First-principles data

When a Mg substitutional on Li (Mg$_{\mathrm{Li}}$) in Li$_{3}$AlF$_{6}$ (lithium aluminum fluoride) (space group No. 33) (site 4a at 0.1 0.05 0, in the growth that favours it most) is calculated with r2SCAN with HSE06 band edges, the formation energy (charge +1, Fermi level at VBM) is -6.44 eV and the formation energy (charge -1, Fermi level at VBM) is 11.67 eV.

We ran r2SCAN+rVV10 with HSE06 band edges on cubic PdCu$_{3}$ (110) deposited on hexagonal GaN (11-20) (remark: this method failed a lab check: a barrier's change between two metals on one substrate) and found that its Schottky barrier height for electrons is 1.22 eV and its Schottky barrier height for holes is 1.98 eV.

We ran r2SCAN+rVV10 on a film of Co (0001) on IrO$_{2}$ (110) (remark: this method failed its lab check) and found that its reversible work per unit area to separate the interface into two free surfaces is 2.97 J/m^2, its W$_{ad}$ (capped at 2γ_metal) is 2.97 J/m^2 and its equilibrium wetting angle θ$_{eq}$ is 80 degrees.

When the cubic GaAs (100)/tetragonal ZnGeAs$_{2}$ (100) interface, fit 2 is calculated with HSE06 (remark: not checked against measurements), the VBO (GaAs − ZnGeAs$_{2}$) is -0.10 eV and the CBO (GaAs − ZnGeAs$_{2}$) is 0.19 eV.

We ran r2SCAN shifted to the HSE06 gap on Na$_{5}$AcO$_{4}$ (sodium actinium oxide) (space group No. 12) and found that its absorption threshold for vertical transitions at α = 1 μm⁻¹ is 3.93 eV, its computed absorption threshold measured from the band-gap energy is 0.40 eV, its absorption threshold for vertical transitions at α = 10 μm⁻¹ is 4.76 eV, its 589 nm absorption coefficient due to k-conserving transitions is 0.00 per μm and its ideal PCE at 0.5 μm absorber thickness (direct transitions only) is 0.5 %.

When a neutral Al vacancy (9-fold site) in La3Al2I2 (space group P-1) (28-atom cell, from the pure elements) is calculated with PET-MAD-S 1.6 (machine-learned potential), the defect formation enthalpy ΔH$_{f}$ is 2.31 eV.

When LiRhS2 (space group P-3m1) is calculated with DD-r2SCANH+SOC, the computed minimum direct band gap is 1.942 eV.

When Cu$_{2}$CoSnS$_{4}$ (copper cobalt tin sulfide) (space group No. 121) is calculated with PBEsol, the cell length a is 5.327 angstrom and the unit-cell edge length c is 10.494 angstrom. Experimentally, it has a = 5.4, c = 10.796 Å (stannite, powder XRD).

When antisite P on the In sublattice (P$_{\mathrm{In}}$) in wurtzite InP (space group No. 186) is calculated with HSE06, the (+2/+1) level relative to the valence band maximum is 0.91 eV, the (+2/+1) level's depth below the conduction band minimum is 0.57 eV, the (+1/0) level relative to the valence band maximum is 0.92 eV and the (+1/0) level's depth below the conduction band minimum is 0.55 eV.

When a vanadium substitutional on Si in X1-La$_{2}$SiO$_{5}$ (1 in 4) is calculated with PBEsol, the substitutional energy is 2.04 eV.

When intermetallic CoPt$_{2}$Sn$_{4}$ (space group No. 166) is calculated with r²SCAN, the electron occupation of the 5p subshell per tin atom is 2.6 and the E$_{F}$-referenced center of mass of the occupied Sn 5p partial DOS is -3.77 eV.

We ran r²SCAN on ScRuSn2 (space group Pnma) and found that its ρ is 7.98 g/cm^3, its signed distance to the hull of all other phases (positive above) is 34 meV per atom, its cohesive energy is 4.67 eV atom⁻¹ and its N(E$_{F}$) is 0.54 per eV per atom.

We ran r2SCAN+D3(BJ) on Re2MoS3Se2Te (space group Cm) and found that its Mo–neighbour distance averaged over the 6 closest atoms is 2.476 angstrom and its Re–neighbour distance averaged over the 6 closest atoms is 2.497 angstrom.

We ran r²SCAN on TiTaSn4 (space group I4/mcm) and found that its electric field gradient (EFG) V$_{zz}$ at titanium nuclei is -8.12 ×10²¹ V/m², its asymmetry parameter of the electric field gradient at Ti is 0.00, its magnitude of e²qQ/h at the Ti site is 48.5 MHz, its Ti NQR frequency ν$_{NQR}$ (highest line) is 10.4 MHz, its electric field gradient (EFG) V$_{zz}$ at tantalum nuclei is -13.7 ×10²¹ V/m² and its asymmetry parameter of the electric field gradient at Ta is 0.00.

We ran r2SCAN with HSE06 band edges on Pr on Sc's site in wolframite-type ScTaO4 (space group P2/c) (in the growth that favours it most) (remark: further charges may be stable) and found that its energy of defect formation with the Fermi level at the gap centre is 0.98 eV.

We ran PBEsol on MoTaCN (space group No. 156) (-1% biaxial strain in the (0001) plane) and found that its electronic DOS in a window of about ±0.4 eV centered on the Fermi energy is 0.366 states/eV per atom, its E$_{strained}$ − E$_{unstrained}$ is 5.022 meV per atom and its ⟨σ$_{∥}$⟩ (tension positive) is -7.623 GPa.

When alpha-Cu$_{2}$As$_{2}$O$_{7}$ is calculated with r²SCAN, the shear modulus is 37.6 GPa, the elastic modulus (E) is 97.1 GPa, the Poisson's ratio σ is 0.29, the ρ is 4.67 g/cm^3, the hydrostatic bulk modulus is 60.4 GPa and the elastic anisotropy (universal index) is 2.8. When Cu2As2O7 (monoclinic) is measured, the density is 4.67 g/cm³.

We ran r²SCAN on Nd$_{2}$RhSi$_{3}$ (neodymium rhodium silicide) (space group No. 191) and found that its mean force-constant self-term for Nd is 105 N/m, its mean force-constant self-term for Rh is 147 N/m and its mean force-constant self-term for Si is 152 N/m.

When ZrP$_{2}$S$_{7}$ (space group No. 70) is calculated with r2SCAN+rVV10 and r2SCAN, the mean longitudinal optical phonon energy is 40 meV.

We ran optB88-vdW on Lu$_{5}$N$_{4}$ (lutetium nitride) (space group No. 166) (on the lattice of Sc5N4) and found that its electronic DOS in a window of about ±0.2 eV centered on the Fermi energy is 0.248 states/eV per atom.

When La6C2NSe3 (space group C2/m) is calculated with r²SCAN, the electric field gradient (EFG) V$_{zz}$ at carbon nuclei is 0.39 ×10²¹ V/m², the asymmetry parameter of the electric field gradient at C is 0.03, the electric field gradient (EFG) V$_{zz}$ at nitrogen nuclei is 0.25 ×10²¹ V/m², the asymmetry parameter of the electric field gradient at N is 0.20, the magnitude of e²qQ/h at the N site is 0.123 MHz and the N NQR frequency ν$_{NQR}$ (highest line) is 0.098 MHz.

We ran r²SCAN on Ca6N3Br2F (space group P-3m1) and found that its DOS effective mass m$_{d}$* of the conduction band is 0.65 m0, its electron effective density of states (Nc) at 300 K is 1.3e+19 per cm³, its ΔE to next CB is 0.97 eV, its hole mass is 6.2 m0, its valence band DOS mass is 24 m0 and its N$_{V}$ (300 K) is 2.9e+21 per cm³.

When intermetallic ScIr$_{2}$ (space group No. 65) is calculated with r²SCAN, the shear modulus is 82 GPa and the elastic modulus (E) is 219 GPa.

We ran r2SCAN+rVV10 on the (100) surface plane of C$_{8}$H$_{8}$DyNO$_{9}$ (space group No. 2) (H (out of HO) termination above H, H, O (out of HO) and CH) (remark: 4f levels left out) and found that its energy per unit area to cleave the crystal is 25.6 meV/Å^2 and its tensile surface stress τ averaged over in-plane directions is 0.2 N/m.

When intermetallic Pd$_{4}$In$_{3}$Al (space group No. 123) is calculated with r²SCAN, the N(E$_{F}$) is 0.31 per eV per atom.

When AlTiTaO6 (space group Pc) is calculated with BEEF-vdW, the cell volume per atom is 10.7 Å³/atom.

We ran vdW-DF-C09 on a Ti substitutional on Hf (Ti$_{\mathrm{Hf}}$) (next to 2 S and 4 Se) in a sheet of Zr$_{3}$Hf$_{2}$S$_{7}$Se$_{3}$ (1 in 4) (remark: doubtful: it includes the strain energy of another functional's geometry) and found that its substitutional energy is 0.73 eV.

When BaCu2As2 (space group I4/mmm) is calculated with r²SCAN, the worst-axis resistivity scaling figure of merit ρ$_{0}$ × λ is 25.1 ×10⁻¹⁶ Ω m².

We ran r2SCAN+rVV10 on beta-U$_{2}$Na$_{2}$O$_{7}$ and found that its bulk modulus B$_{0}$ is 76 GPa.

We ran r2SCAN and r2SCAN+rVV10 on LaYSe3 (space group Pnma) and found that its static relative permittivity is 18.5.

We ran r2SCAN with spin–orbit coupling on holes in Bi2Te2S (space group P21/m) (remark: The undoped crystal's own electrons and holes change the coefficient by 10 μV/K or more up to 10¹⁹ per cm³ at 300 K, up to 10²⁰ at 600 K and up to 10²¹ at 900 K, and the second set's often at heavier doping and lower temperature too. Those values, of which some even have their sign reversed, hang on the gap, and on giving electrons and holes the same relaxation time. r2SCAN usually makes a gap too narrow. HSE06 gives these bands a gap of 0.18 eV) and found that its thermoelectric power (TEP) at 900 K with doping of 1e+18 per cubic centimetre is -149 uV/K, its thermoelectric power (TEP) at 900 K with doping of 1e+19 per cubic centimetre is -145 uV/K, its thermoelectric power (TEP) at 900 K with doping of 1e+20 per cubic centimetre is -92 uV/K and its thermoelectric power (TEP) at 900 K with doping of 1e+21 per cubic centimetre is 119 uV/K.

We ran vdW-DF2 on intermetallic TaNb$_{3}$Ni$_{2}$ (space group No. 38) (-2.4% biaxial strain in the (100) plane) and found that its electronic DOS in a window of about ±0.2 eV centered on the Fermi energy is 0.824 states/eV per atom.